InTe [R-3m]; r2SCAN+rVV10; phonon cutoff frequency: 207 1/cm; ⟨ω<sub>ph</sub>⟩: 106 1/cm; first-moment Debye temperature: 204 K; largest phonon band gap: 36 1/cm; phonon zero-point energy E<sub>ZP</sub>: 19.8 meV/atom; mass-specific isochoric heat capacity at 298 K: 0.200 J/(g K) [experimental value: InTe (I4/mcm): Debye temperature = 169 K (single crystal, calorimetric, T^3 term of the specific heat)]
Be<sub>8</sub>Zn<sub>8</sub>PbGe<sub>15</sub>N<sub>32</sub> [P-4]; B3LYP; calculated E<sub>g</sub> (with SOC): 3.52 eV; density ρ: 5.70 g/cm3; E<sub>compound</sub> − E<sub>competing</sub> phases: 90 meV/atom
C<sub>30</sub>H<sub>16</sub>CuN<sub>6</sub>O<sub>2</sub> [P-1]; r2SCAN+rVV10 shifted to the HSE06 gap; calculated onset energy in excess of the band gap E<sub>g</sub>: 0.03 eV; direct contribution to the absorption coefficient at 589 nm: 8.1 per μm; maximum theoretical PV efficiency for a 0.5-micrometer-thick absorber (direct absorption only): 15.2 %
La2Cl3 [C2/m]; r2SCAN with spin–orbit coupling; spin splitting of the valence band: 0.00 meV; valence-band spin-splitting constant: 0.00 eV Å; energy separation of the spin-split conduction bands: 0.00 meV; conduction band spin splitting parameter α<sub>c</sub>: 0.00 eV Å
ScAlSe3 [#62]; r2SCAN+rVV10; phonon cutoff frequency: 414 1/cm; ⟨ω<sub>ph</sub>⟩: 191 1/cm; first-moment Debye temperature: 367 K; largest phonon band gap: 25 1/cm; phonon zero-point energy E<sub>ZP</sub>: 35.5 meV/atom; mass-specific isochoric heat capacity at 298 K: 0.370 J/(g K)
alpha-WSi<sub>2</sub>, dilute solid solution of antimony; r²SCAN (remark: it replaces Si; with a chemical potential of -0.46 eV for the replaced atom); solution enthalpy referenced to the pure solute element: 2.30 eV
BaSbAsO6 [P312]; HSE; calculated E<sub>gap</sub>: 4.99 eV
Y2ScPt6Pd3 [C2/m], +1.5% biaxial strain in the (010) plane, other dimensions held; r²SCAN; lowest zone-center optical phonon frequency (negative if imaginary): 62.91 1/cm
WKCsBr<sub>6</sub> [F-43m]; LDA+U (remark: doubtful: a missing or small moment may come from starting with too little spin, or none); mean density of states in a window of roughly ±0.2 eV centred on E<sub>F</sub>: 0.980 states/eV per atom
K<sub>2</sub>CAsPO<sub>7</sub> [P2<sub>1</sub>/m]; r2SCAN shifted to the HSE06 gap; n(0): 1.59; optical dielectric constant: 2.54; refractive index n (λ = 589 nm): 1.62; optical birefringence (λ → ∞): 0.049; birefringence at 589 nm: 0.061; reciprocal dispersive power: 41
Pd<sub>2</sub>CuAgF<sub>8</sub> [P-1]; r²SCAN (remark: metallic, and in good metals electrons carry most of the heat); B/G: 3.60; longitudinal acoustic velocity: 3.67 km s⁻¹; v<sub>t</sub>: 1.65 km s⁻¹; mean sound speed: 1.86 km s⁻¹; Debye characteristic temperature: 234 K; minimum lattice thermal conductivity: 0.69 W m⁻¹ K⁻¹
AlGa<sub>3</sub>Zr<sub>3</sub> [C2/m]; r²SCAN; ΔH<sub>f</sub>: -0.69 eV atom⁻¹
CrLu<sub>3</sub>Nd<sub>3</sub>SbTe [P-6], double counting: fixed, bands: r2scan, kelvin: 600; r2SCAN+DMFT at 600 K with a fixed double counting, paramagnetic (remark: 4f levels left out; 4f moments left out); paramagnetic DMFT band gap: 0.0 eV; DMFT mass enhancement 1/Z: 1.18; γ<sub>DMFT</sub> per f.u.: 26.3 mJ/(mol K²); largest persistent on-site moment along one axis in the paramagnetic DMFT solution: 0.84 μ_B; maximum root-mean-square z component of the instantaneous local moment in DMFT: 2.35 μ_B
Y2Ni7 [P63/mmc]; r²SCAN; DOS at the Fermi level: 0.82 per eV per atom
BiKBaTe<sub>3</sub> [P2<sub>1</sub>/m]; GGA-PBEsol; volume per atom: 38.3 A^3/atom
R3m GeTe(11-20)/Fm-3m PbSe(100) heterointerface, coincidence cell 3; r2SCAN+rVV10 with HSE06 band edges; hole barrier from the film into the substrate: 0.310 eV; electron barrier from the substrate into the film: 0.705 eV